{"compound": "AlB2-type TaB2", "space_group": "P6/mmm", "system": "-2% biaxial strain in the (11-20) plane", "method": "DFT (r2SCAN)", "average volume per atom [Å^3/atom]": 8.9, "experimental value": "unstrained TaB2 (P6/mmm): volume = 8.90 Å³/atom (diffraction)"}